Q: What does r2SCAN+rVV10 shifted to the HSE06 gap give for SrYAuTe<sub>2</sub>Se (Cmcm)?
A: The refractive index at long wavelengths is 2.94, the electronic permittivity is 8.67, the refractive index at 589 nm is 3.48, the birefringence at long wavelengths is 0.072, the birefringence at 589 nm is 0.253 and the onset of direct absorption at 1 per μm is 1.87 eV.

Task: estimate the r2SCAN result for CuGaAl<sub>4</sub>Se<sub>8</sub> (P-42m).
Answer: largest longitudinal e 0.09 C/m², largest longitudinal d 1.3 pC/N, largest shear d 2.5 pC/N, size of hydrostatic d 0.0 pC/N, largest longitudinal g 16.0 mV m/N and largest thickness coupling k2 0.1 %

Q: What does r2SCAN give for MnFe<sub>7</sub> (Fm-3m) (remark: doubtful: the average over energy may be far from the value at the Fermi level itself, and can even change the other way)?
A: The density of states within about 0.2 eV of the Fermi level is 0.739 states/eV per atom.

Q: What does r2SCAN give for CaRuO<sub>4</sub> (P-1)?
A: The elastic constant (C11) is 153 GPa, the elastic constant (C12) is 67.6 GPa, the elastic constant (C13) is 58.2 GPa, the elastic constant (C22) is 145 GPa, the elastic constant (C23) is 48.9 GPa and the elastic constant (C33) is 138 GPa.

Task: estimate the r2SCAN result for La<sub>3</sub>Cu<sub>4</sub> (Immm).
Answer: bulk modulus 53 GPa

Task: estimate the r2SCAN result for SrCuH<sub>3</sub> (Cmc2<sub>1</sub>).
Answer: hole mass (along a) 0.46 m_e, hole mass (along b) 0.57 m_e and hole mass (along c) 0.67 m_e

Task: estimate the GW (G0W0 from r2SCAN) result for In<sub>2</sub>SiTe (I-42d).
Answer: theoretical least direct gap 1.16 eV, quasiparticle weight at valence top 0.76, quasiparticle weight at conduction bottom 0.77, theoretical band gap with spin-orbit coupling 1.03 eV and theoretical least direct gap with spin-orbit coupling 1.03 eV

Task: estimate the r2SCAN result for the (100) surface of La2PdPtZn4 (Amm2) (ending in half a plane of Zn over Zn and LaPd).
Answer: work function 3.90 eV

Q: What does r2SCAN give for CaZn<sub>2</sub>WN<sub>4</sub> (Pmn2<sub>1</sub>)?
A: The elastic constant (C11) is 225 GPa, the elastic constant (C12) is 122 GPa, the elastic constant (C13) is 107 GPa, the elastic constant (C22) is 165 GPa, the elastic constant (C23) is 79.8 GPa and the elastic constant (C33) is 200 GPa.

Q: What does HSE06 give for Cu<sub>4</sub>NiSi<sub>2</sub>S<sub>7</sub> (C2) (at 1.5 GPa)?
A: The net magnetic moment is 0.14 μB/atom.

Q: What does r2SCAN+rVV10 give for Zr(10-11) [P6<sub>3</sub>/mmc] deposited on Mo<sub>3</sub>B<sub>2</sub>(100) [P4/mbm]?
A: The work of separation is 5.22 J/m², the shortest distance across is 2.51 Å and the contact potential is -0.56 eV.

Task: estimate the r2SCAN+U result for Rb<sub>2</sub>MnV<sub>2</sub>O<sub>7</sub> (P4<sub>2</sub>/mnm).
Answer: quadrupole coupling size (V) 4.43 MHz and highest NQR line (V) 0.930 MHz

Task: estimate the r2SCAN result for the Co<sub>2</sub>P/ZnO(000-1) interface.
Answer: interface energy 1.54 J/m²

Task: estimate the r2SCAN result for Ba<sub>6</sub>ZrO<sub>8</sub> (Fm-3m).
Answer: depth of the self-trapped hole's level 1.43 eV and hole self-trapping energy 0.518 eV

Task: estimate the PBEsol result for ScRbO<sub>2</sub> (P6<sub>3</sub>/mmc).
Answer: volume 16.3 Å³/atom
When it is measured, the volume is 14.63 Å³/atom (diffraction).

Task: estimate the r2SCAN+rVV10 result for CsCu2TcCl8 (C2/m).
Answer: nearest neighbours (Cu–Cl) 2.15 Å, nearest neighbours (Tc–Cl) 2.37 Å and nearest neighbours (Cs–Cl) 3.46 Å